First-principles data

Q: What does r²SCAN give for V₅Mn₆Al (space group Immm)?
A: The volumetric mass density is 6.35 g/cm^3.

Task: estimate the r²SCAN result for Hf₂Co₂Ir₂InGa (space group P4̄m2).
Answer: logarithmic volume derivative of the magnetic moment 1.01 and modulus of hydrostatic compression 190 GPa

Q: What does GGA-PBEsol give for a neutral Si-on-Mo antisite in MoSi2O6 (space group C2/c) (36-atom cell)?
A: The DOS near E_F (about ±0.4 eV) is 0.234 states/eV per atom.

Q: What does rSCAN give for VPd2Au (space group P4/mmm) (-0.75% uniaxial strain along [100])?
A: The DOS near E_F (about ±0.2 eV) is 0.835 states/eV per atom and the Fermi velocity averaged over the Fermi surface is 4.317 10⁵ m/s.

In the lab, unstrained RuSi (P213) shows a band gap of 0.26 eV (electrical transport).
Q: What does rSCAN give for FeSi-type RuSi (space group P2₁3) ((111) biaxial strain, ε_∥ = -3%, ε_⊥ = 0)?
A: The calculated E_gap is 0.2 eV.

Task: estimate the r²SCAN result for RuNi₂Si₄ (space group R3̄m).
Answer: B_0 181 GPa

Task: estimate the r²SCAN result for Bi4V2O11 (space group Cm) (remark: signs depend on the cell's orientation).
Answer: piezoelectric matrix element e11 (stress-charge form) -2.08 C m⁻², piezoelectric matrix element e12 (stress-charge form) -1.58 C m⁻², piezoelectric matrix element e13 (stress-charge form) -1.00 C m⁻², piezoelectric matrix element e15 (stress-charge form) 0.44 C m⁻², piezoelectric matrix element e24 (stress-charge form) 0.73 C m⁻² and piezoelectric matrix element e26 (stress-charge form) -0.97 C m⁻²

Task: estimate the HSE result for RbGeBr₂Cl (space group P4/mmm).
Answer: calculated smallest direct gap 0.74 eV, calculated fundamental gap including spin–orbit effects 0.63 eV and calculated E_g^dir (with SOC) 0.63 eV